First-principles data

DFT-r2SCAN predicts that Sc3CoAu2 (P4/mmm) has a volume of 18.2 Å³ per atom.
DFT-r2SCAN predicts that Ta5Au7 (C2/m) has a volume of 17.3 Å³ per atom.
DFT-r2SCAN gives orthorhombic GaCu14Ge (Amm2, No. 38) a volume of 11.9 Å³ per atom.
DFT-r2SCAN predicts that triclinic PdBe8Zn7S16 (P1, No. 1) has a volume of 17.0 Å³ per atom.
r2SCAN+rVV10 predicts that orthorhombic Mg3K2SiAs4 (C222, No. 21) has a volume of 25.5 Å³ per atom.
DFT-r2SCAN gives orthorhombic Sn2La5C2 (Pbam, No. 55) a volume of 28.4 Å³ per atom.
r2SCAN+rVV10 predicts that C16H13BrN2O2 (P-1) has a volume of 10.0 Å³ per atom.
GFN1-xTB (tight binding) gives rhombohedral Si2Ge3 (R3m, No. 160) a volume of 23.4 Å³ per atom.
MACE-MPA-0 (machine-learned potential) gives CaCl2-type germania (external pressure of 4.5 GPa) a volume of 9.5 Å³ per atom. As measured, GeO2 (P42/mnm) at ambient pressure has a volume of 9.26 Å³/atom (diffraction).
DFT-r2SCAN predicts that tetragonal GaPtPdTi (I-4m2, No. 119) has a volume of 14.9 Å³ per atom.
r2SCAN+U gives a random solid solution of Fe0.25Mn0.75SiO3 (P21/c, No. 14) a volume of 11.4 Å³ per atom.
DFT-r2SCAN gives rhombohedral Zr5Sc3ZnN8 (R3m, No. 160) (spin-unpolarized) a volume of 12.0 Å³ per atom.
DFT-r2SCAN gives PdMn3B2 (Fmm2) a volume of 10.8 Å³ per atom.
PET-OMat-S (machine-learned potential) gives orthorhombic Al3GaN3P (Amm2, No. 38) (external pressure of 3 GPa) a volume of 12.7 Å³ per atom.
mBEEF gives cubic Pd6Mg2B (Fm-3m, No. 225) a volume of 14.3 Å³ per atom.
DFT (LDA) predicts that tetragonal hafnium silicon selenide (HfSiSe) (P4/nmm, No. 129) ((100) biaxial strain, ε = +2%) has a volume of 17.6 Å³ per atom. Measurements on unstrained HfSiSe (P4/nmm) find a volume of 18.27 Å³/atom (diffraction).